First-principles data

1. jadeite (NaAlSi2O6) in C2/c: DD-r2SCANH theoretical band gap 9.77 eV
2. CrWN<sub>2</sub> in R-3m, rhombohedral, at the lattice parameters of CrNbN<sub>2</sub>: DFT-LDA theoretical band gap 0.00 eV
3. rutile SnO<sub>2</sub>, (001) in-plane biaxial strain of -1.5%, no out-of-plane cell relaxation: MS2 theoretical band gap 1.70 eV; vs measured: unstrained SnO2 (rutile, P42/mnm): band gap 3.5 eV
4. SnO in F-43m, cubic: HSE03 theoretical band gap 0.00 eV; vs measured: SnO (P4/nmm): band gap 0.7 eV (indirect, optical absorption)
5. SiC in P3m1: HSE06 hybrid DFT theoretical band gap 1.53 eV; vs measured: SiC (2H, P63mc): band gap 3.3 eV (indirect)
6. delafossite CuScO<sub>2</sub> in R-3m, rhombohedral: DFT-LDA theoretical band gap 2.21 eV; vs measured: optical gap 3.88 eV (3-layer polytype, powder, UV-vis absorption spectra)
7. rock-salt MgSe in Fm-3m: HSE06@PBE theoretical band gap 2.73 eV; vs measured: MgSe (zincblende, F-43m): band gap 4.0 eV
8. SnAs<sub>2</sub>O<sub>7</sub> in P2<sub>1</sub>2<sub>1</sub>2<sub>1</sub>, orthorhombic: r2SCANh theoretical band gap 3.81 eV
9. Mn<sub>2</sub>FeSn in P2<sub>1</sub>/m, monoclinic: GGA-PBE theoretical band gap 0.00 eV
10. CuCdPS<sub>4</sub> in Pna2<sub>1</sub>, orthorhombic: HSE06 hybrid DFT theoretical band gap 2.59 eV
11. ThSn2O4 in I4/mmm: HSE06 hybrid DFT theoretical band gap 2.06 eV
12. Au<sub>2</sub>BiAsO<sub>8</sub> in C2, monoclinic, +3% [100] uniaxial strain, lateral dimensions fixed: HSE06@PBE theoretical band gap 2.42 eV
13. cotunnite (PbCl<sub>2</sub>): DD-RSH-CAM with spin-orbit coupling theoretical band gap 4.93 eV; vs measured: band gap 4.86 eV (orthorhombic, 5 K, from n=1 and n=2 excitons, assumed hydrogenic, exciton series)
14. Li2SO4 in I4/m: r2SCAN+rVV10 theoretical band gap 6.24 eV
15. SiO<sub>2</sub> in Cc, monoclinic, external pressure of 9 GPa: GGA-PBEsol (remark: doubtful: the cell isn't fully relaxed) theoretical band gap 5.95 eV; vs measured: SiO2 (amorphous) at ambient pressure: band gap 9.1 eV
16. ZnTe in F-43m, at 2 GPa: mBJ+SOC theoretical band gap 2.43 eV; vs measured: ZnTe (sphalerite, F-43m) at ambient pressure: band gap 2.25 eV (at Γ)